DFT results

crystal & symmetry & case & method & result & measured \\
\hline
calcium zinc iron oxide CaZnFe₂O₆ & R3, #146 & - & r2SCAN & volume 10.1 Å³ per atom & - \\
intermetallic MgRhGa & Pnma, #62 & - & r2SCAN & net magnetic moment 0.00 μB per atom & - \\
beryllium boride BeB₂ & P6/mmm, #191 & - & PBEsol with the coupling to phonons & Sommerfeld coefficient γ 2.25 mJ/(mol K²) & - \\
MgZn2SeTe2 & I-4m2 & - & PBEsol & hole mass (harmonic mean over directions) 0.259 m_e; shear modulus (Hill average) 18.74 GPa; Young's modulus (Hill average) 49.83 GPa; elastic constant C11 80.90 GPa; elastic constant C12 23.72 GPa & - \\
intermetallic LaPdCu₄ & Cmmm, #65 & - & r2SCAN & formation energy -0.32 eV per atom & - \\
CaAgBi & P63mc & - & HSE06 & calculated band gap 0.13 eV & - \\
As2 O7 Sn1 & P2₁2₁2₁, #19 & - & r²SCANh & calculated band gap 3.81 eV & - \\
intermetallic Y₃AgIr₂ & P3̄m1, #164 & - & LDA & density of states within about 0.4 eV of the Fermi level 0.455 states/eV per atom; shear modulus (Hill average) 45.41 GPa; Young's modulus (Hill average) 121.9 GPa; highest zone-centre vibration of the computed cell 196.3 cm⁻¹; energy of mixing from YIr and YAg in the Pm-3m structure -46.63 meV/atom; Poisson's ratio (Hill average) 0.342 & - \\
Be1 S1 Te1 Zn1 & R3m, #160 & - & HSEsol & calculated band gap 1.68 eV & - \\
hafnium molybdenum oxide HfMo₂O₈ & P3̄m1, #164 & - & r2SCAN & density 4.54 g/cm³; energy above competing phases -9 meV/atom; cohesive energy 6.22 eV/atom & - \\
YFe4Pt2 & P42/mnm & double counting: fixed, kelvin: 600 & PBEsol+DMFT at 600 K with a fixed double counting, paramagnetic & paramagnet's gap by DMFT 0.0 eV; paramagnet's largest lasting local moment along one axis by DMFT 2.4 μB; largest instantaneous local moment along one axis by DMFT 2.68 μB & - \\
Br1 In3 Se3 & P3m1, #156 & - & r²SCAN+rVV10 & volume 30.4 Å³ per atom & - \\
KNaCd2H6 & R32 & - & r2SCAN & volume 13.0 Å³ per atom & - \\
Na2W4O13 & Fmm2 & - & r²SCAN+U & volume 12.5 Å³ per atom & - \\
Li2O2 & P-6m2 & - & GW (G₀W₀@HSE06) & calculated band gap 6.29 eV & Li2O2 (P63/mmc): optical gap 3.0 eV (powder, 295 K, UV/Vis diffuse reflectance) \\
intermetallic ZrFeRh₂ & Fm3̄m, #225 & - & r2SCAN & net magnetic moment 1.00 μB per atom & - \\